First-principles data

Pt1 Rb1 Tl3 (#221) by DFT-r2SCAN → volume 32.3 Å³/atom
antifluorite Rb2Se, -0.75% biaxial strain in the (001) plane by DFT-r2SCAN → volume 43.1 Å³/atom [measured: unstrained Rb2Se (Fm-3m): volume = 42.97 Å³/atom (diffraction)]
AcRu2Ga2B (P4/mmm) by DFT-r2SCAN → volume 17.3 Å³/atom
Ga1 Li1 Zn2 (#225) by DFT-PBE → volume 15.3 Å³/atom
K2SnH2S3 (P1) by DFT-r2SCAN → volume 24.4 Å³/atom
F6 Sc1 Y1 (#225) by r2SCAN+U → volume 18.4 Å³/atom
Ba2 Ca1 O6 U1 (#148) by DFT-r2SCAN → volume 16.4 Å³/atom
Bi3 Ca1 O4 Te2 (#5), no spin by DFT-r2SCAN → volume 20.9 Å³/atom
Be2 I7 Li3 (#5) by r2SCAN+rVV10 → volume 32.1 Å³/atom
defect chalcopyrite CdIn2Te4 (I-4) by DFT-r2SCAN → volume 36.4 Å³/atom [measured: volume = 34.10 Å³/atom (diffraction)]
Ag7 Li1 (#225) by DFT-PBE → volume 17.5 Å³/atom
As2 H1 K1 O6 (#1) by DFT-HSE06 → volume 16.9 Å³/atom [measured: As2 H1 K1 O6 (P21/c): volume = 13.29 Å³/atom (293 K, diffraction)]